Calculated properties

Task: estimate the r²SCAN+rVV10 result for Ca4 O6 Pt1 (No. 167).
Answer: ρ 5.40 g/cm^3, energy above the convex hull of competing phases -5 meV per atom and E_coh 5.55 eV per atom

Task: estimate the HSE06+D3 result for H4 K5 N1 O6 (No. 1).
Answer: average volume per atom 14.8 Å³ per atom

Task: estimate the r²SCAN+rVV10 result for K1 O1 Tl1 (No. 12).
Answer: average volume per atom 22.7 Å³ per atom
Experimentally, it has a volume of 23.41 Å³/atom (diffraction).

Task: estimate the PBEsol result for Ta2RuAg (I4/mmm).
Answer: mean density of states in a window of roughly ±0.2 eV centred on E_F 0.713 states/eV per atom, mean Fermi velocity ⟨v_F⟩ 4.971 10⁵ m/s, elastic constant C11 243.2 GPa, elastic constant C12 256.5 GPa, elastic constant C13 176.9 GPa and elastic constant C33 355.3 GPa

Q: What does PET-OMat-S (machine-learned potential) give for Fe1 S1 Se1 (No. 10) (1 + 1 superlattice)?
A: The average volume per atom is 15.2 Å³ per atom.

Task: estimate the r2SCAN result for Bi1 I1 Y2 (No. 123).
Answer: average volume per atom 30.6 Å³ per atom

Q: What does CHGNet 0.3.0 (machine-learned potential) give for fluorite-type AuIn2 (-1% biaxial strain in the (001) plane)?
A: The average volume per atom is 24.9 Å³ per atom.
Measurements on unstrained AuIn2 (Fm-3m) find a volume of 22.91 Å³/atom (diffraction).

Task: estimate the rev-vdW-DF2 result for a two-dimensional structure of Co1 Te2 (two layers, turned 180°, Te over Te).
Answer: mean density of states in a window of roughly ±0.2 eV centred on E_F 0.591 states/eV per atom

Task: estimate the r2SCAN result for Ag3 O8 Pd3 (No. 166).
Answer: maximum local magnetic moment 0.12 Bohr magnetons, μ_0M 0.07 T, absolute spin polarisation at the Fermi level 100 % and energy by which FM order is favored over the best competing order 24 meV per magnetic atom

Q: What does HSEsol give for cubic RbPbBr3 (No. 221)?
A: The calculated band-gap energy is 2.02 eV.

Q: What does r²SCAN+rVV10 give for B2 O6 Sn3 (No. 167)?
A: The ρ is 4.96 g/cm^3, the energy above the convex hull of competing phases is 201 meV per atom and the E_coh is 5.43 eV per atom.

Q: What does r2SCAN give for Lu2 O5 Ti1 (No. 15)?
A: The E_form is -3.63 eV per atom.

Task: estimate the PET-MAD, quasi-harmonic to first order, on a structure that the potential relaxed and DFT didn't result for ThAs (Fm-3m).
Answer: average linear thermal expansion coefficient at room temperature (machine-learning potential) 8.1 ppm/°C, mean α_L (ML potential, 300–1000 K) 8.3 ppm/°C, average Grüneisen parameter at room temperature from a machine-learning potential 1.56, (∂P/∂T)_V at room temperature from a machine-learned interatomic potential 2.29 MPa/K, lattice thermal expansion coefficient (1/a)(da/dT) at room temperature with an ML potential 8.1 ppm/°C and linear thermal expansivity parallel to b at room temperature (machine-learned force field) 8.1 ppm/°C

Q: What does r²SCAN+rVV10 give for CaTh2Ni2 (P63/mmc)?
A: The E_form is -0.12 eV per atom.

Q: What does r2SCAN give for Y3Pd2 (R-3)?
A: The average volume per atom is 24.5 Å³ per atom.

Q: What does PBE+D3(BJ) give for a sheet of Mo2S2SeTe (Pm) (1 layer)?
A: The cleavage energy is 0.63 J m⁻².

Task: estimate the PBEsol result for In2 Li1 Ru1 (No. 225).
Answer: average volume per atom 16.6 Å³ per atom
Measurements on In2 Li1 Ru1 (Fm-3m) find a volume of 16.69 Å³/atom (diffraction).

Q: What does PBEsol give for fluorite CdF2 (No. 225) (at 6 GPa)?
A: The electron band mass is 0.37 mₑ.
When CdF2 (Fm-3m) at ambient pressure is measured, the electron mass is 0.4 m_e.

Q: What does PBEsol give for Sr2 Zn3 (No. 71)?
A: The total magnetic moment per atom is 0.00 μ_B/atom.

Task: estimate the DD-r²SCANH result for CaBeF4 (I41/amd).
Answer: calculated band-gap energy 14.32 eV

Q: What does PBE give for C1 Sn1 Ti1 V1 (No. 156)?
A: The average volume per atom is 17.3 Å³ per atom.

Task: estimate the r2SCAN result for Cd1 F4 Li2 (No. 12).
Answer: electronic part of the relative permittivity (ε_el) 2.03, lowest optic-mode frequency ω_opt,min 70 1/cm, wavenumber of the highest vibrational mode at the Brillouin zone center with TO–LO splitting 623 1/cm, combined spectral width of the hyperbolic regions 328 1/cm and wavenumber of the lowest infrared-active vibration 107 1/cm

Task: estimate the r²SCAN+rVV10 result for TiGeO3 (R-3).
Answer: total magnetic moment per atom 0.00 μ_B/atom

Task: estimate the rev-vdW-DF2 result for a two-dimensional structure of Nb1 S1 Se1 (No. 186) (2 layers).
Answer: cleavage energy 0.47 J m⁻²